r²SCAN gives W2Ir3Co3 (Amm2) a density of electronic states g(E) within roughly 0.4 eV on either side of the Fermi level of 0.537 states/eV per atom, a spin polarization ratio near the Fermi energy of 7.81 % and a largest local magnetic moment (spin contribution) of 1.308 μ_B.

PBEsol gives a neutral N interstitial in MoCo8 (I4/mmm) (27-atom cell) a density of electronic states g(E) within roughly 0.4 eV on either side of the Fermi level of 1.207 states/eV per atom, a spin polarization ratio near the Fermi energy of -34.83 %, a net spin magnetisation per cell of 26.12 μ_B and a largest local magnetic moment (spin contribution) of 1.330 μ_B.

SOGGA predicts that Ni7PtSn8 (P-3m1) (-2.25% uniaxial strain along [1-100]) has a density of electronic states g(E) within roughly 0.4 eV on either side of the Fermi level of 0.465 states/eV per atom.

N12 gives La3Pd2Si2N3 (I4/mmm) a density of electronic states g(E) within roughly 0.4 eV on either side of the Fermi level of 0.372 states/eV per atom.

SOGGA predicts that ZnV2O4 (I41/amd) (+3% biaxial strain in the (001) plane, other dimensions held) has a density of electronic states g(E) within roughly 0.4 eV on either side of the Fermi level of 0.703 states/eV per atom and a largest local magnetic moment (spin contribution) of 1.587 μ_B. Experimentally, unstrained ZnV2O4 (I41/amd) has an ordered moment of 0.65 μB (for V, 1.8 K, neutron powder diffraction).

HSE12 gives the Cr_V defect in BaV2P2 (I4/mmm) (1 in 10) a density of electronic states g(E) within roughly 0.4 eV on either side of the Fermi level of 0.389 states/eV per atom.

PBEsol predicts that Ir4Ru (I4/m) has a density of electronic states g(E) within roughly 0.4 eV on either side of the Fermi level of 0.901 states/eV per atom and a highest Γ-point phonon frequency of the simulation cell of 221.6 1/cm.

r²SCAN predicts that AlB2-type ZrB2 (P6/mmm) has a density of electronic states g(E) within roughly 0.4 eV on either side of the Fermi level of 0.100 states/eV per atom.

SOGGA predicts that V2Ru3Ir3 (R-3m) (2 + 2 superlattice) has a density of electronic states g(E) within roughly 0.4 eV on either side of the Fermi level of 0.793 states/eV per atom.

r²SCAN gives Cd substituting for Sb in AmSb (R-3m) (1 in 14) (remark: doubtful) a density of electronic states g(E) within roughly 0.4 eV on either side of the Fermi level of 2.073 states/eV per atom.

r²SCAN gives the neutral V_Mg defect in Mg2Ag5Cu (Pbam) (32-atom cell) a density of electronic states g(E) within roughly 0.4 eV on either side of the Fermi level of 0.282 states/eV per atom.

PBEsol predicts that TaNb3Rh4In2 (Amm2) has a density of electronic states g(E) within roughly 0.4 eV on either side of the Fermi level of 0.806 states/eV per atom, a highest Γ-point phonon frequency of the simulation cell of 247.8 1/cm and an excess enthalpy over a mechanical mixture of I4/mmm Ta2Rh2In and I4/mmm Nb2Rh2In of 0.933 meV/atom.

optPBE-vdW gives Pt4Ni3Sn (I4/mmm) (no spin) a density of electronic states g(E) within roughly 0.4 eV on either side of the Fermi level of 1.355 states/eV per atom.

r²SCAN gives the Al_Ge defect (site 2 of 7) in ordered Sn0.1875Ge0.4375Si0.375 (Cm) (1 in 14) a density of electronic states g(E) within roughly 0.4 eV on either side of the Fermi level of 0.097 states/eV per atom.

HSE06 predicts that La2SbTe3 (P4/nmm) has a density of electronic states g(E) within roughly 0.4 eV on either side of the Fermi level of 0.147 states/eV per atom.

PBEsol+U predicts that the neutral O_i defect in Ti4Co7Ge6 (Im-3m) (34-atom cell) (remark: doubtful: the average over energy may be far from the value at the Fermi level itself, and can even change the other way) has a density of electronic states g(E) within roughly 0.4 eV on either side of the Fermi level of 0.657 states/eV per atom.

HSE06 predicts that Sr2IrNi3Sn4 (P-4m2) has a density of electronic states g(E) within roughly 0.4 eV on either side of the Fermi level of 0.452 states/eV per atom.

r²SCAN gives Ti2NbCo8Al (Fmmm) (+2% biaxial strain in the (001) plane) a density of electronic states g(E) within roughly 0.4 eV on either side of the Fermi level of 0.913 states/eV per atom, an energy relative to the unstrained structure of 9.721 meV/atom and an average in-plane stress (tensile positive) of 6.370 GPa.

r²SCAN predicts that a neutral Au vacancy in Mg3La3PdAu2 (P31m) (54-atom cell) has a density of electronic states g(E) within roughly 0.4 eV on either side of the Fermi level of 0.819 states/eV per atom.

HSE06 predicts that C substituting for N (site 3 of 4) in HfTi5N6 (P4/mmm) (1 in 24) has a density of electronic states g(E) within roughly 0.4 eV on either side of the Fermi level of 0.309 states/eV per atom.

r²SCAN+rVV10 gives the neutral Pt_Fe defect in Cr2FePt9 (P4/mmm) (48-atom cell) a density of electronic states g(E) within roughly 0.4 eV on either side of the Fermi level of 0.996 states/eV per atom, a spin polarization ratio near the Fermi energy of 35.30 %, a net spin magnetisation per cell of 39.62 μ_B and a largest local magnetic moment (spin contribution) of 3.604 μ_B.

HSE06 predicts that Mg5NbO6 (C2/m) (remark: doubtful: a missing or small moment may come from starting with too little spin, or none) has a density of electronic states g(E) within roughly 0.4 eV on either side of the Fermi level of 0.241 states/eV per atom.

r²SCAN predicts that the Ti_Zr defect in ZrTaCo4 (F-43m) (1 in 4) has a density of electronic states g(E) within roughly 0.4 eV on either side of the Fermi level of 1.062 states/eV per atom, a spin polarization ratio near the Fermi energy of 0.54 %, a net spin magnetisation per cell of 20.09 μ_B and a largest local magnetic moment (spin contribution) of 1.548 μ_B.

r²SCAN gives BaPdZnAl (R3m) a density of electronic states g(E) within roughly 0.4 eV on either side of the Fermi level of 0.661 states/eV per atom.

r²SCAN gives FeCo4 (P-6m2) a density of electronic states g(E) within roughly 0.4 eV on either side of the Fermi level of 0.900 states/eV per atom, a spin polarization ratio near the Fermi energy of -72.42 % and a largest local magnetic moment (spin contribution) of 2.652 μ_B.

r²SCAN-L predicts that vanadium incorporated on the silicon sublattice (site 1 of 3) in Fe11Si5 (Pm-3m) (20% V) has a density of electronic states g(E) within roughly 0.4 eV on either side of the Fermi level of 0.739 states/eV per atom, a spin polarization ratio near the Fermi energy of 20.93 %, a net spin magnetisation per cell of 14.66 μ_B and a largest local magnetic moment (spin contribution) of 2.620 μ_B.

r²SCAN gives InAu2Sb (P21/m) (P21/m order with 60% unlike pairs) a density of electronic states g(E) within roughly 0.4 eV on either side of the Fermi level of 0.400 states/eV per atom.

r²SCAN gives cobalt digermanide (CoGe2) (Cmce) a density of electronic states g(E) within roughly 0.4 eV on either side of the Fermi level of 0.390 states/eV per atom.

PBEsol predicts that Ca2Pd3Ag (P63/mmc) has a density of electronic states g(E) within roughly 0.4 eV on either side of the Fermi level of 0.416 states/eV per atom.

HSE06 gives a neutral C interstitial in Fe2CoNi3 (Cmmm) (36-atom cell) a density of electronic states g(E) within roughly 0.4 eV on either side of the Fermi level of 0.279 states/eV per atom, a spin polarization ratio near the Fermi energy of -17.41 %, a net spin magnetisation per cell of 60.65 μ_B and a largest local magnetic moment (spin contribution) of 3.347 μ_B.

r²SCAN predicts that NiAgAl3 (P3m1) has a density of electronic states g(E) within roughly 0.4 eV on either side of the Fermi level of 0.207 states/eV per atom.

PBEsol gives the neutral B_i defect in Sc2Pd2Ag (P4/mbm) (30-atom cell) a density of electronic states g(E) within roughly 0.4 eV on either side of the Fermi level of 0.615 states/eV per atom.